First-principles data

C10H17NO5S [P-1] by r²SCAN+rVV10 -> atomic volume 8.5 Å^3/atom
Y3Co2Ge4 [C2/m] by DFT-r2SCAN -> atomic volume 18.8 Å^3/atom
Ca3Ni2Pd6Pt [R-3m] by DFT-r2SCAN -> atomic volume 17.6 Å^3/atom
Rb2KTaSe4 [I-42m] by r²SCAN+rVV10 -> atomic volume 33.7 Å^3/atom
claudetite I (diarsenic trioxide) by r²SCAN+rVV10 -> atomic volume 15.3 Å^3/atom [experimental value: volume = 15.41 Å³/atom (diffraction)]
YW2Si2C [P4/mmm] by DFT-r2SCAN -> atomic volume 15.6 Å^3/atom
Cd31Be8NbTe40 [P1] by r²SCAN+rVV10 -> atomic volume 31.6 Å^3/atom
Sc2Ni2Rh4B [I4/mmm] by DFT-r2SCAN -> atomic volume 13.3 Å^3/atom
magnesium sulphide [P4/nmm] by MACE-MPA-0+D3(BJ) (machine-learned potential) (remark: doubtful: it relaxed to a cell whose proportions differ from the given one's by over 8%) -> atomic volume 18.6 Å^3/atom [experimental value: MgS (Fm-3m): volume = 17.61 Å³/atom (diffraction)]
Ru5PdSi4 [P4/mmm] by TM -> atomic volume 12.8 Å^3/atom
CsIn2PuI6 [P1] by r²SCAN+U -> atomic volume 50.6 Å^3/atom
V2TiReS8 [Pmm2] by HSE06+D3(BJ) -> atomic volume 16.4 Å^3/atom
K2SiSe3 [C2/m] by r²SCAN+rVV10 -> atomic volume 30.1 Å^3/atom
Y3Ni2Si4 [C2/m] by DFT-r2SCAN -> atomic volume 18.4 Å^3/atom
V12SnAs3 [Fm-3] by DFT-PBEsol -> atomic volume 13.3 Å^3/atom
LaRuNiP2 [I-4m2] by DFT-r2SCAN -> atomic volume 17.1 Å^3/atom
thallium bismuth selenide [R3m] by DFT-HSE06 -> atomic volume 30.5 Å^3/atom
BaCaAu6Ga2 [P4mm], superlattice with 2/2 periodicity by MACE-MPA-0 (machine-learned potential) (remark: doubtful: it relaxed to a cell whose proportions differ from the given one's by over 8%) -> atomic volume 23.2 Å^3/atom
SrMg2Sn4 [C2/c] by DFT-r2SCAN -> atomic volume 27.5 Å^3/atom
KLiZrS3 [P21/m] by DFT-r2SCAN -> atomic volume 23.2 Å^3/atom
Fr2PCl7 [Fm-3m] by r²SCAN+rVV10 -> atomic volume 29.0 Å^3/atom
NiBe2B [Pnma] by DFT-r2SCAN -> atomic volume 7.8 Å^3/atom
Sr2ScZrO6 [C2/m] by DFT-r2SCAN -> atomic volume 13.8 Å^3/atom
Rb2PbTe2 [Ibam] by DFT-r2SCAN -> atomic volume 47.2 Å^3/atom
BiCuO2 [C2/c] by r²SCAN+U -> atomic volume 17.1 Å^3/atom
SrCa2GaO [P4/mmm] by DFT-r2SCAN -> atomic volume 23.5 Å^3/atom
HgTl2PbBr4 [C2/m] by BEEF-vdW -> atomic volume 40.2 Å^3/atom
LuInO3 [R3c] by DFT-PBEsol -> atomic volume 13.1 Å^3/atom
Mg2CdZnSe2S2 [Cm] by DFT-PBEsol -> atomic volume 23.9 Å^3/atom
NaLiMn2F6 [R3] by r²SCAN+U -> atomic volume 12.1 Å^3/atom
RbLaBe2F8 [R-3] by DFT-r2SCAN -> atomic volume 14.5 Å^3/atom
Zn4Ga3Al4 [Amm2] by DFT-r2SCAN -> atomic volume 16.5 Å^3/atom